Simulation summary

| Formula | Symmetry | System | Method | Remark | Result | measured |
|---|---|---|---|---|---|---|
| BaBi4CsO12Rb2 | P4/mmm | - | r2SCAN+rVV10 | - | formation energy -1.50 eV/atom | - |
| fcc iridium | Fm-3m | (110) facet | r2SCAN meta-GGA | - | work function 5.16 eV | work function = 5.42 eV (single crystal, (110) face, recommended value from a review of measurements) |
| Cl5FTl2U | Cm | - | r2SCAN+rVV10 | - | sizes of spin moments (with spin-orbit coupling, U) 1.49 μB; net spin moment (with spin-orbit coupling) 1.89 μB per formula unit | - |
| Cr2O8Sr3Y | P1 | - | r2SCAN+U and HSE06 | signs depend on the cell's orientation | piezoelectric stress coefficient (e11) -0.62 C/m²; piezoelectric stress coefficient (e12) -0.14 C/m²; piezoelectric stress coefficient (e13) -0.22 C/m²; piezoelectric stress coefficient (e14) 0.02 C/m²; piezoelectric stress coefficient (e15) 0.28 C/m²; piezoelectric stress coefficient (e16) -0.02 C/m² | - |
| Co5Mn3Ni2 | P3m1 | - | PET-OMat-S (machine-learned potential) | without LO-TO splitting | highest zone-center phonon frequency 283 cm-1 | - |
| GaRu2V | P4/mmm | - | r2SCAN meta-GGA | metallic, and in good metals electrons carry most of the heat | bulk over shear modulus 2.14; longitudinal sound speed 6.39 km/s; transverse sound speed 3.43 km/s; mean sound speed 3.83 km/s; Debye temperature 480 K; minimum lattice thermal conductivity 1.3 W/(m K) | - |
| As3CuNi4Y2 | P-4m2 | neutral yttrium self-interstitial (Y_i), 30-atom host supercell | r2SCAN meta-GGA | - | largest shift of a host atom 2.552 Å | - |
| Ag2Al2SSe3 | C2 | substitutional nitrogen on the sulfur site (NS), optimal growth conditions for forming the defect | r2SCAN with HSE06 band edges | further charges may be stable | formation energy with Fermi level at valence band top (charge +1) 3.17 eV; formation energy with Fermi level at valence band top (charge -1) 3.22 eV | - |
| Ca2Sb2SeSr2 | I4/mmm | - | TPSSh | - | calculated band gap 1.27 eV | - |
| Br2O2Pb4S | C2/m | - | r2SCAN meta-GGA | - | hole mass (harmonic mean over directions) 1.266 m_e | - |
| BrI2Pd | Pmmn | - | r2SCAN+rVV10 | - | volume 29.6 Å³/atom | - |
| AsLa3S6 | Cmc2_1 | - | r2SCAN+rVV10 and r2SCAN | - | elastic constant (C44) 15.5 GPa; elastic constant (C55) 10.9 GPa; elastic constant (C66) 21.7 GPa | - |